Simulation summary

## Zr4Rh3Pt (space group Pm)
r2SCAN results
real dielectric function ε<sub>1</sub>(633 nm): 6.1
imaginary relative permittivity (2nk) at 633 nm: 21

## BaMn2Cr2F12 (space group Pn-3m)
r2SCAN results
maximum local magnetic moment: 4.20 Bohr magnetons
magnetization: 0.72 T
energy of the lowest non-ferromagnetic order relative to the ferromagnetic state: 10.8 meV per magnetic atom

## V<sub>3</sub>Cr<sub>3</sub>Li<sub>4</sub>O<sub>12</sub> (space group P-1, no. 2)
r²SCAN+U results
calculated energy gap: 0.88 eV

## R-Nb2O5 (space group C2/m), +1% uniaxial strain along [010]
GW (G0W0@r²SCAN) results
calculated minimum direct band gap: 4.499 eV
experiment: unstrained Nb2O5 (orthorhombic, Pbam): band gap = 3.5 eV

## RuNi2Cu (space group P-6m2), +1% biaxial strain in the (11-20) plane
LDA results
mean density of states in a window of roughly ±0.2 eV centred on E<sub>F</sub>: 1.092 states/eV per atom
mean magnitude of the group velocity on the Fermi surface: 3.159 10⁵ m/s

## VCaNaO<sub>4</sub> (space group Cmcm, no. 63)
r2SCAN results
static dielectric constant ε<sub>0</sub>: 12.9
experiment: static permittivity = 9.9 (polycrystal, 94.6% dense, Hakki-Coleman resonator)

## CdLuAsSe (space group Pnma, no. 62), neutral selenium vacancy, Se-rich
r²SCAN+rVV10 results
formation energy E<sub>f</sub>: 3.44 eV

## 3R-GaSe, hydrogen interstitial, growth conditions giving the lowest defect formation energy
r²SCAN+rVV10 with HSE06 band edges results
formation energy at the VBM for charge state +1: 1.13 eV
formation energy at the VBM for charge state 0: 2.41 eV
formation energy at the VBM for charge state -1: 2.55 eV

## Bi<sub>2</sub>HoO<sub>4</sub>Cl (space group P4/mmm, no. 123), (1 0 2) slab, terminated by O over O and Bi
r2SCAN results
remark: 4f levels left out
mean tensile surface stress (τ<sub>11</sub> + τ<sub>22</sub>)/2: 1.1 N/m

## IrRh (space group I4<sub>1</sub>/amd, no. 141)
r2SCAN results
L*: 91
CIELAB a*: -1
yellowness (b*): 1
C* value in CIELAB color space: 2

## beta-Si<sub>3</sub>N<sub>4</sub> (space group P6<sub>3</sub>/m, no. 176), magnesium interstitial
r2SCAN results
Mg–host binding energy for a single guest atom: -5.23 eV
insertion voltage for a single Mg atom: -2.62 V
ΔV on adding one Mg atom: 4.9 Å3
change in total magnetization of the cell upon insertion of one Mg atom: 0.00 Bohr magnetons

## UCs<sub>2</sub>Te<sub>3</sub>O<sub>12</sub> (space group R-3m, no. 166)
r2SCAN results
electronic density of states at the Fermi level N(E<sub>F</sub>): 0.087 per eV per atom

## Y<sub>3</sub>MgN (space group Pm-3m, no. 221)
HSE06 results
remark: without LO-TO splitting
highest Γ-point phonon frequency: 315 cm^-1

## NiB4 (space group R-3m)
r2SCAN results
bulk modulus B<sub>0</sub>: 257 GPa

## ScAuSrSe<sub>3</sub> (space group P2<sub>1</sub>/m, no. 11)
r2SCAN results
hydrostatic pressure coefficient of the energy gap: -20.7 meV/GPa
calculated band-gap deformation potential dE_g/d ln V: 1.06 eV
calculated derivative of the smallest direct gap with respect to ln V: 1.06 eV
bulk modulus (K): 51.4 GPa

## Pt<sub>3</sub>Pd<sub>3</sub>Nb<sub>2</sub> (space group Pmmm, no. 47), SL with (m, n) = (1, 1)
r2SCAN results
avg. distance from Pt to its 12 NNs: 2.799 angstrom

## Pd<sub>2</sub>SrSb<sub>2</sub> (space group P2<sub>1</sub>/m, no. 11)
r2SCAN results
volume: 23.5 Å³/atom

## Y2CrRuO7 (space group Imma)
HSE06 results
calculated minimum direct band gap: 1.04 eV

## Zn<sub>2</sub>Cd<sub>4</sub>Se<sub>3</sub>STe<sub>2</sub> (space group C2, no. 5)
HSE06 results
lattice parameter a: 6.086 angstrom
cell length b: 18.35 angstrom
length of lattice vector c: 6.086 angstrom
ρ: 5.399 g cm⁻³
average nearest-neighbor distance: 2.571 angstrom
β (conventional cell): 90.62 deg

## RuMnAs<sub>2</sub>P<sub>2</sub> (space group P2/m, no. 10), SL with (m, n) = (1, 1)
PBEsol results
ΔH<sub>f</sub>: -0.44 eV/atom

## ScCuOS (space group P4/nmm, no. 129)
r2SCAN results
energy above the hull (EAH): 82 meV/atom
cohesive energy per atom: 5.52 eV/atom
ρ: 4.79 g cm⁻³

## V6Au (space group R-3)
r2SCAN results
spectral reflectance R(λ) at 450 nm: 55 %
spectral reflectance R(λ) at 550 nm: 57 %
spectral reflectance R(λ) at 633 nm: 59 %
spectral reflectance R(λ) at 650 nm: 60 %

## Hg<sub>3</sub>Cs<sub>2</sub>Ge<sub>2</sub>S<sub>8</sub> (space group P-1, no. 2)
r²SCAN+rVV10 shifted to the HSE06 gap results
direct absorption onset at α = 1 μm⁻¹: 3.27 eV
calculated absorption onset relative to the band gap: 0.30 eV
direct absorption onset at α = 10 μm⁻¹: 3.67 eV
direct-transition absorption coefficient α(589 nm): 0.00 per μm
ideal solar conversion efficiency of a 0.5 micron thick PV cell without phonon-assisted absorption: 2.3 %

## tetragonal InGaSb<sub>2</sub>(100) [zincblende (110)]/X<sub>1</sub>-La<sub>2</sub>SiO<sub>5</sub>(010) heterojunction
r²SCAN+rVV10 with HSE06 band edges results
valence band lineup (film measured from the substrate): 3.69 eV
conduction band lineup (film measured from the substrate): -2.44 eV

## baddeleyite-type HfO<sub>2</sub>, sulfur substituting for oxygen adjacent to aluminum substituting for hafnium
PBE0 results
remark: Al_Hf–S_O(+7) has rearranged away from the named sites; the host may rearrange around Al_Hf–S_O(+7); Al_Hf–S_O(+7) may not be converged; the host may rearrange around Al_Hf–S_O(+5); Al_Hf–S_O(+5) may not be converged; a level of Al_Hf–S_O may be missing
(7+/5+) transition level above the valence band: 0.97 eV

## K<sub>3</sub>LaAs<sub>2</sub>O<sub>8</sub> (space group P2<sub>1</sub>, no. 4)
r2SCAN results
maximum polar LO phonon wavenumber: 893 cm^-1

## InSbSe<sub>3</sub> (space group Cmc2<sub>1</sub>, no. 36)
HSE06+SOC results
intrinsic Seebeck coefficient at 300 K: -219 μV/K
intrinsic Seebeck coefficient at 900 K: -69 μV/K

## Na4AuTl (space group Fmmm), (001) surface, ending in half a plane of Na over Tl
r2SCAN results
outward relaxation of surface Na atoms relative to the slab center: -0.16 angstrom

## Cu4Se3S (space group Pmn21)
r2SCAN results
NN Cu–S separation: 2.22 angstrom
NN Cu–Se separation: 2.35 angstrom

## Au<sub>2</sub>IrCoSr<sub>8</sub> (space group I4/mmm, no. 139)
PBEsol results
ρ: 5.675 g cm⁻³
average nearest-neighbor distance: 3.130 angstrom
lattice parameter a: 7.311 angstrom
length of lattice vector c: 14.74 angstrom
avg. distance from Ir to its 8 NNs: 3.108 angstrom
avg. distance from Co to its 8 NNs: 3.135 angstrom

## Ga<sub>2</sub>Mg (space group Cmmm, no. 65)
r2SCAN results
Ga 4s PDOS at E<sub>F</sub> (states/eV/Ga atom): 0.11
Ga 4p PDOS at E<sub>F</sub> (states/eV/Ga atom): 0.31

## Eu<sub>3</sub>B<sub>2</sub>O<sub>6</sub> (space group C2/c, no. 15)
r2SCAN results
stiffness coefficient c<sub>11</sub>: 118 GPa
stiffness coefficient c<sub>12</sub>: 74.0 GPa
stiffness coefficient c<sub>13</sub>: 66.6 GPa
stiffness coefficient c<sub>22</sub>: 206 GPa
stiffness coefficient c<sub>23</sub>: 75.2 GPa
stiffness coefficient c<sub>33</sub>: 130 GPa